Simulation summary

r2SCAN gives Sr2GaNbO6 in I4/m a strongest Raman line of 834 cm-1, a strongest Raman line percent of area of 36, a strongest Raman line efficiency of 120 ×10⁻⁹ per cm per sr, a total Raman efficiency of 330 ×10⁻⁹ per cm per sr and a mean electronic permittivity of 4.39.
HSE06+D3 gives zinc blende cadmium sulphide in F4̄3m a volume of 24.5 Å³ per atom. In experiments on it, the volume is 24.81 Å³/atom (diffraction).
r²SCAN + SOC predicts that holes in tetragonal magnesium cobalt hydride (remark: The undoped crystal's own electrons and holes change the coefficient by 10 μV/K or more up to 10¹⁹ per cm³ at 600 K and up to 10²⁰ at 900 K, and the second set's often at heavier doping and lower temperature too. Those values, of which some even have their sign reversed, hang on the gap, and on giving electrons and holes the same relaxation time. r2SCAN usually makes a gap too narrow. HSE06 gives these bands a gap of 1.32 eV) has a Seebeck coefficient at 600 K (doping 1e+18 per cm³) of -170 μV/K, a Seebeck coefficient at 600 K (doping 1e+19 per cm³) of 234 μV/K, a Seebeck coefficient at 600 K (doping 1e+20 per cm³) of 291 μV/K and a Seebeck coefficient at 600 K (doping 1e+21 per cm³) of 112 μV/K.
r2SCAN predicts that Ru₄PdAl₅ in P4/mmm has a mean Bader basin volume (Ru) of 22.0 Å³, a mean Bader basin volume (Pd) of 20.6 Å³ and a mean Bader basin volume (Al) of 5.2 Å³.
r2SCAN predicts that NbCoZn in P6̄2m has a mean interband ε2 from 800 to 2500 nm of 40.
HSE06 predicts that C₁₆H₁₅FN₄O in P1̄ has a calculated least direct gap of 3.53 eV and a calculated band gap with spin-orbit coupling of 3.48 eV.
r²SCAN+rVV10 shifted to the HSE06 gap predicts that SrSe₂ in C2/c has a calculated onset above band gap of 0.37 eV, an onset of direct absorption at 10 per μm of 2.02 eV and an efficiency of an ideal solar cell 0.5 μm thick by direct absorption of 22.9 %.
r2SCAN predicts that RhPt3Sn4 in P2/m has a plasma frequency of 6.68 eV, a rms Fermi velocity of 9.44 ×10⁵ m/s, a resistivity times mean free path of 10.9 ×10⁻¹⁶ Ω m², a lowest plasma frequency of 5.33 eV, a highest plasma frequency of 7.57 eV and a resistivity times mean free path along best axis of 8.29 ×10⁻¹⁶ Ω m².
r²SCAN + SOC predicts that electrons in Ba2SrUO6 in P21/c (remark: The electrons are so heavy that they may hop rather than move in bands, which the calculation assumes) has a Seebeck coefficient at 900 K (doping 1e+18 per cm³) of -806 μV/K, a Seebeck coefficient at 900 K (doping 1e+19 per cm³) of -607 μV/K, a Seebeck coefficient at 900 K (doping 1e+20 per cm³) of -408 μV/K and a Seebeck coefficient at 900 K (doping 1e+21 per cm³) of -203 μV/K.
PET-OMAD-S+D3(BJ) (machine-learned potential) gives a sheet of ZnB2C8N8 in P-3m1 (2 layers) a cleavage energy of 0.36 J/m².
r2SCAN gives LaPd₅Sb₂ in Immm a reflectance (450 nm) of 44 %, a reflectance (550 nm) of 47 %, a reflectance (633 nm) of 52 % and a reflectance (650 nm) of 53 %.
r²SCAN shifted to the HSE06 gap + SOC gives Ca₂PbBr₆ in C2/m a refractive index at long wavelengths of 1.95, an electronic permittivity of 3.79, a refractive index at 589 nm of 2.02, a birefringence at long wavelengths of 0.076, a birefringence at 589 nm of 0.087 and a Abbe number of 17.
r2SCAN predicts that Rh₃AgZn₄ in P4/mmm has a nearest neighbours (Rh–Zn) of 2.54 Å and a nearest neighbours (Ag–Zn) of 2.74 Å.
DD-r²SCANH predicts that Au₃TaSSe₃ in R3m has a calculated smallest direct gap of 1.968 eV.
LDA predicts that K4ThS4 in C2/m has a mean electron effective mass of 0.53 electron masses.
r2SCAN predicts that RbMgRu2O8 in P-3 has a site moments (Ru) of 0.59 μB.